First-principles data

## MgZnS<sub>2</sub> (I-42d)
r²SCAN results
net magnetic moment μ: 0.00 Bohr magnetons per atom

## a-Al<sub>2</sub>HfO<sub>5</sub>, cobalt-for-hafnium substitution (CoHf), site-to-site average
HSE06 results
remark: this method failed its lab check; a learned potential made the glass; the carrier often lies away from the defect
(0/1+) donor level above the valence band: 1.05 eV
(0/1+) donor level below the conduction band: 4.68 eV
(1-/1+) transition level above the valence band: 1.04 eV
(1-/1+) transition level below the conduction band: 4.69 eV

## Y<sub>2</sub>Pd<sub>9</sub>Sn (P4/mmm)
r²SCAN results
elastic stiffness constant C<sub>11</sub>: 204 GPa
elastic stiffness constant C<sub>12</sub>: 113 GPa
elastic stiffness constant C<sub>13</sub>: 120 GPa
elastic stiffness constant C<sub>33</sub>: 201 GPa
elastic stiffness constant C<sub>44</sub>: 75.0 GPa
elastic stiffness constant C<sub>66</sub>: 65.6 GPa

## LaZnSbN (R3m)
PBEsol results
average DOS within approximately ±0.2 eV of the Fermi level: 0.378 states/eV per atom
average v<sub>F</sub>: 5.228 10⁵ m/s
elastic tensor component C<sub>11</sub>: 91.78 GPa
elastic tensor component C<sub>12</sub>: 91.98 GPa
elastic tensor component C<sub>13</sub>: 50.45 GPa
elastic tensor component C<sub>33</sub>: 84.66 GPa

## Ba2Sc2O5 (C2/m)
HSE06+BSE results
exciton binding energy (lowest direct state): 0.809 eV
excitation energy of the lowest-lying bright excitonic state: 4.799 eV
strong-absorption onset (α = 10 μm⁻¹): 4.710 eV
reflectance at 589 nm: 11.45 %
refractive index at 589 nm: 2.022

## La2Co2Sn (Cmmm)
r²SCAN results
electric field gradient (EFG) V<sub>zz</sub> at lanthanum nuclei: -7.90 ×10²¹ V/m²
η<sub>Q</sub>(La): 0.20
magnitude of the La quadrupole coupling constant: 39.3 MHz
La NQR frequency ν<sub>NQR</sub> (highest line): 8.39 MHz
electric field gradient (EFG) V<sub>zz</sub> at cobalt nuclei: -3.41 ×10²¹ V/m²
η<sub>Q</sub>(Co): 0.17

## C<sub>20</sub>H<sub>28</sub>AuS<sub>6</sub> (P-1)
r²SCAN+rVV10 results
centre of gravity of the occupied S 3p states with respect to the Fermi energy: -4.13 eV

## Mg6Ir2Cu (P-3m1), 193Ir Mössbauer spectrum
r²SCAN results
Ir isomer shift relative to Ir metal: 0.68 mm/s

## HgGa2O4 (Fd-3m)
r²SCAN results
shear modulus μ: 50 GPa
Young's modulus E: 137 GPa

## orthorhombic cadmium diphosphide
r²SCANh results
computed band-gap energy: 2.12 eV
experiment: CdP2 (P43212): band gap = 2.02 eV (single crystal, 293 K)

## Lu3YO6 (P3m1)
DD-r²SCANH results
computed smallest valence-to-conduction band gap at the same k-point: 6.737 eV

## Na<sub>3</sub>Ce<sub>2</sub>TiSe<sub>6</sub> (C2/m)
r²SCAN+rVV10 results
heat of formation: -1.73 eV atom⁻¹

## Mg<sub>2</sub>Au(201) surface (P4/nmm)
r²SCAN results
surface energy σ: 0.77 J/m^2

## Sr8Bi2Sb3 (Cmmm)
r²SCAN+rVV10 results
total spin moment (SOC included): 0.66 μB per formula unit

## Hf2FeCu (Fm-3m)
r²SCAN results
C<sub>abs</sub>/V of a small sphere in water (400–700 nm): 17 μm²/μm³
C<sub>abs</sub>/V of a small sphere in water (700–1350 nm): 6.6 μm²/μm³

## La<sub>4</sub>Ni<sub>2</sub>Ag (Cmcm)
r²SCAN results
minimum lanthanum–nickel bond distance d<sub>min</sub>: 2.66 angstrom
minimum lanthanum–silver bond distance d<sub>min</sub>: 3.25 angstrom

## amorphous Hf2Si2O5N2, N on O's site
HSE06 results
remark: this method failed its lab check in oxides; a learned potential made the glass
CTL standard deviation across sites, (0/-1), relative to E<sub>VBM</sub>: 0.45 eV

## Ca2Ni4AlGe3 (P-4m2)
r²SCAN results
ρλ product along the least favorable axis: 20.4 ×10⁻¹⁶ Ω m²

## TbOCl (P4/nmm), holes
r²SCAN + SOC results
Seebeck coefficient S at T = 900 K and doping concentration 1e+18 cm⁻³: 855 uV/K
Seebeck coefficient S at T = 900 K and doping concentration 1e+19 cm⁻³: 657 uV/K
Seebeck coefficient S at T = 900 K and doping concentration 1e+20 cm⁻³: 460 uV/K
Seebeck coefficient S at T = 900 K and doping concentration 1e+21 cm⁻³: 268 uV/K

## Pd2Tl3 (P-3m1), -1.6% biaxial strain in the (10-10) plane
PBEsol results
minimum optical phonon frequency ω<sub>min</sub> at the Γ point (imaginary modes negative): 57.38 1/cm

## GeVO(PO4) (P-1)
r²SCAN+U results
separation of the two highest valence bands in the VBM spin channel: 0.15 eV

## TlCr2PaO8 (C2/m)
r²SCAN results
conduction-band effective mass along a: 1.7 m_e
electron m* (∥ b): 2.8 m_e
electron effective mass along [001]: 47 m_e

## MnBO<sub>3</sub> (C2/c)
GW (G0W0@HSE06) results
computed direct gap E<sub>g</sub>^dir: 3.00 eV
computed band gap in the presence of spin-orbit coupling: 2.87 eV
abs(E<sub>VBM</sub>↑ − E<sub>VBM</sub>↓): 1.46 eV
absolute energy difference between the majority- and minority-spin CBMs: 1.93 eV
quasiparticle residue at the top of the valence band: 0.77
QP renormalization factor Z<sub>CBM</sub>: 0.74

## Ag<sub>2</sub>CuP<sub>2</sub>O<sub>7</sub> (C2/c)
r²SCAN results
conduction-band density-of-states effective mass: 14 m_e
conduction band effective density of states N<sub>c</sub> at 300 K: 1.3e+21 per cm³
splitting between the lowest CB and the next like-spin CB: 1.01 eV
hole effective mass m<sub>h</sub>*: 2.5 m_e
m*<sub>DOS</sub>,h: 3.9 m_e
N<sub>V</sub> (300 K): 1.9e+20 per cm³

## FePS(100) surface (P2<sub>1</sub>/c), top layer S, then Fe, from the bulk band edges
HSE06 results
surface ionization energy: 6.49 eV

## SrNb3O7N (Cm)
r²SCAN shifted to the HSE06 gap results
photon energy at which the direct absorption coefficient reaches 1 μm⁻¹: 3.00 eV
computed onset–gap separation (E<sub>onset</sub> − E<sub>gap</sub>): 0.26 eV
photon energy at which the direct absorption coefficient reaches 10 μm⁻¹: 3.58 eV
linear absorption coefficient (direct transitions, 589 nm): 0.00 per μm
photovoltaic efficiency limit of a 0.5 μm film from direct optical transitions: 3.2 %

## CoFeS4 (P21/c)
HSE06 results
computed band-gap energy: 0.55 eV

## K<sub>2</sub>LaBiO<sub>4</sub> (P2/m)
r²SCAN shifted to the HSE06 gap + SOC results
refractive index n (λ → ∞): 2.10
ε<sub>inf</sub>: 4.42
refractive index at 589 nm: 2.20
birefringence Δn at long wavelengths: 0.163
birefringence at 589 nm: 0.188
photon energy at which the direct absorption coefficient reaches 1 μm⁻¹: 2.99 eV

## Rb<sub>5</sub>AuO<sub>2</sub>Po (P4/mmm), neutral polonium vacancy (VPo), 36-atom host supercell
r²SCAN results
average outward displacement of the defect's nearest neighbors: 0.064 angstrom
largest host-atom relaxation distance: 0.097 angstrom

## Ba<sub>2</sub>Zn<sub>6</sub>Ge<sub>3</sub> (P-62m)
PBEsol with the coupling to phonons results
Sommerfeld coefficient: 10.36 mJ/(mol K²)

## cubic AlAs (110)/tetragonal CdSiAs<sub>2</sub> (110) heterostructure
r²SCAN+rVV10 results
remark: not checked against measurements
VBM of AlAs relative to CdSiAs<sub>2</sub>: -0.35 eV
CBM of AlAs relative to CdSiAs<sub>2</sub>: 0.21 eV

## Cs<sub>3</sub>ClBr<sub>2</sub> (P-3m1)
rSCAN results
remark: doubtful
m<sub>h</sub>* (harmonic average over directions): 2.278 m_e